Computed values

With r2SCAN+rVV10, we obtain for Y3Sb2Se (P-3m1) a colour CIELAB (L*) of 66, a colour CIELAB (a*) of -3, a colour CIELAB (b*) of -2 and a colour CIELAB (C*) of 4.

With GGA-PBEsol, we obtain for RuW3NbC5 (P3m1) (remark: without LO-TO splitting) a top optical phonon of 746 cm-1.

With PET-OMat-S (machine-learned potential), we obtain for PtZn2Al (P63/mmc) a lowest optical phonon at the zone centre (negative if imaginary) of 48.71 cm⁻¹.

With r²SCAN, we obtain for InAuCuMg (F-43m) an interband ε2 (0.5 eV) of 41, an interband ε2 (0.75 eV) of 22, an interband ε2 (1 eV) of 11, an interband ε2 (1.25 eV) of 9.5, an interband ε2 (1.5 eV) of 20 and an interband ε2 (2 eV) of 31.

With r²SCAN, we obtain for In (R-3m) a reflectance (450 nm) of 91 %, a reflectance (550 nm) of 92 %, a reflectance (633 nm) of 92 % and a reflectance (650 nm) of 92 %.

Calculations on ZnCdSe2 (100) (Pmn21) (8.2 Å film) with r²SCAN yield a surface ionization energy of 6.1 eV.

Calculations on InNi2Sr (Pmma) with r²SCAN yield an elastic constant (C44) of 34.6 GPa, an elastic constant (C55) of 13.0 GPa and an elastic constant (C66) of 61.8 GPa.

With rMS-RPBEl, we obtain for neutral interstitial H (H_i) in Sn2Ru3S2 (R-3m) (28-atom cell) a density of states within about 0.4 eV of the Fermi level of 0.756 states/eV per atom.

With r²SCAN, we obtain for Co2FeS4 (Fd-3m) a rms displacement along one axis at 298 K (Co) of 0.065 Å, a rms displacement along one axis at 298 K (Fe) of 0.079 Å and a rms displacement along one axis at 298 K (S) of 0.073 Å.

Calculations on TiHf3O8 (P-43m) with GGA-PBEsol yield an energy of formation of -3.4 eV/atom.

Calculations on Sr2CaP2 (Cmc21) with r2SCAN + SOC yield a undoped carriers of each sign (900 K) of 2e+15 per cm³.

Calculations on Ca2AgGe2Si (Fmmm) with r²SCAN yield an elastic constant (C11) of 165 GPa, an elastic constant (C12) of 20.0 GPa, an elastic constant (C13) of 53.7 GPa, an elastic constant (C22) of 82.9 GPa, an elastic constant (C23) of 19.9 GPa and an elastic constant (C33) of 165 GPa.

Calculations on Nb4Sn3PbO12F4 (100) (P-1) with r2SCAN+rVV10 yield a surface energy of 0.3 J/m2.

With r²SCAN, we obtain for Zn10Ag2Y (Fmmm) a unscreened plasma energy of free electrons of 5.79 eV, a least unscreened plasma energy over polarisations of 5.41 eV, a lowest plasmon of 11.55 eV, a plasmonic quality −ε1/ε2 at 633 nm of 0.48, a sunlight absorbed by an opaque piece of 28 % and a daylight through a 10 nm film of 21 %.

With PET-OMat-S (machine-learned potential), we obtain for Ga5IrZr (P4/mmm) an energy of formation of -0.5 eV/atom.

With GGA-PBEsol, we obtain for Os2Si3 (Pbcn) a lattice constant a of 11.136 Å, a lattice constant b of 8.967 Å and a lattice constant c of 5.576 Å. When it is measured, a = 11.094, b = 8.927, c = 5.551 Å (diffraction, on the paper's own axes).

With r2SCAN+U, we obtain for 12R-Rb2LiFeF6 (R-3m) a volume of 14 Å³/atom. In the lab, Rb2LiFeF6 (R-3m) shows a volume of 14.37 Å³/atom (diffraction).

Calculations on Ga2Te2Se (Cc) with r2SCAN+rVV10 and r2SCAN (remark: signs depend on the cell's orientation) yield a piezoelectric stress coefficient (e11) of 0.17 C/m², a piezoelectric stress coefficient (e12) of 0.03 C/m², a piezoelectric stress coefficient (e13) of -0.01 C/m², a piezoelectric stress coefficient (e15) of 0.10 C/m², a piezoelectric stress coefficient (e24) of 0.10 C/m² and a piezoelectric stress coefficient (e26) of 0.07 C/m².

Calculations on an Al-for-Si substitution (Al_Si) in amorphous SiO (atomic ratio Si:O = 33.3:66.7) (mean over sites) with HSE (remark: this method missed its lab check; a learned potential made the glass; HSE06 spreads holes too much in silica) yield a vertical level above valence band (charge 0 to -1) of 3.62 eV, a vertical level below conduction band (charge 0 to -1) of 3.87 eV, a vertical level above valence band (charge -1 to 0) of 0.71 eV and a vertical level below conduction band (charge -1 to 0) of 6.78 eV.

With HSE, we obtain for FeCdCl4 (I-4) a sizes of the largest moments within atomic spheres (Fe) of 3.51 μB.

With r²SCAN, we obtain for Zn2SeO7Te (P21) (remark: without LO-TO splitting) a top optical phonon of 884 cm-1.

Calculations on electron transport in DyNaSe2 (R-3m) with r2SCAN + SOC yield a highest power factor over relaxation time (300 K) of 12 ×10¹⁰ W/(m K² s), a highest power factor over relaxation time (600 K) of 34 ×10¹⁰ W/(m K² s) and a highest power factor over relaxation time (900 K) of 62 ×10¹⁰ W/(m K² s).

With r²SCAN, we obtain for LiInMo2O8 (C2/c) (at 300 K) a cubic forces at classical thermal displacements percent of harmonic of 14, a four phonon percent of heat carrying phonons scattering of 6 and a tunnelling percent of conductivity of 13.

Calculations on antiperovskite Fe4N with r²SCAN yield a volume of 11 Å³/atom. Measurements on Fe4N (P-43m) find a volume of 10.89 Å³/atom (diffraction).

With r²SCAN, we obtain for ZnMgS2 (Cm) a mean Bader charge (Mg) of 1.68 e, a mean Bader charge (Zn) of 0.98 e and a mean Bader charge (S) of -1.33 e.

Calculations on Zr4CuTe8 (F-43m) with r2SCAN+rVV10 yield a plasma frequency of 2.15 eV, a rms Fermi velocity of 3.91 ×10⁵ m/s and a resistivity times mean free path of 42.7 ×10⁻¹⁶ Ω m².

With r2SCAN+U, we obtain for Np2TlF8 (C2/m) a plasma frequency of 0.28 eV, a rms Fermi velocity of 0.24 ×10⁵ m/s, a resistivity times mean free path of 161 ×10⁻¹⁶ Ω m², a lowest plasma frequency of 0.19 eV, a highest plasma frequency of 0.32 eV and a resistivity times mean free path along best axis of 124 ×10⁻¹⁶ Ω m².

Calculations on PuCsHCl6 (P1) with r2SCAN+rVV10 yield a site moments (Pu) of 3.81 μB.

With r2SCAN+rVV10 with HSE06 band edges, we obtain for a Se vacancy (V_Se) in In2TeSe4 (I4/m) (remark: further charges may be stable) an emission width at 300 K (hole capture at charge -2) of 0.39 eV.

Calculations on Ti3SnC2 MAX phase (P63/mmc) with r²SCAN yield a mean interband ε2 from 800 to 2500 nm of 30.

Calculations on Si7C (Pmm2) with HSE yield a theoretical band gap of 0.0 eV.

Calculations on CdPdCs2Br6 (I4/mmm) with GGA-PBEsol yield an energy of formation of -1.2 eV/atom.